Computed values

zinc-blende AlP (space group F-43m); PBE; atomic volume 21 A^3/atom
CuSr₂LiH₆ (space group #139), spin-restricted; r²SCAN+rVV10; atomic volume 11 A^3/atom
AlIn5WO12 (space group P1); PBEsol; atomic volume 12 A^3/atom
AlBAs2 (space group P-4m2), at 4 GPa; PBEsol; atomic volume 17 A^3/atom
SrLaPt2Sb2 (space group P63/mmc); r²SCAN; atomic volume 26 A^3/atom
Al₃AgCo (space group #156); MACE-MPA-0 (machine-learned potential); atomic volume 15 A^3/atom
InSeI (space group #62); HSE06+D3; atomic volume 33 A^3/atom; vs experiment: InSeI (I41/a): volume 36.45 Å³/atom (diffraction)
Ge₂N₂O (space group #36); PBEsol; atomic volume 14 A^3/atom; vs experiment: volume 13.68 Å³/atom (diffraction)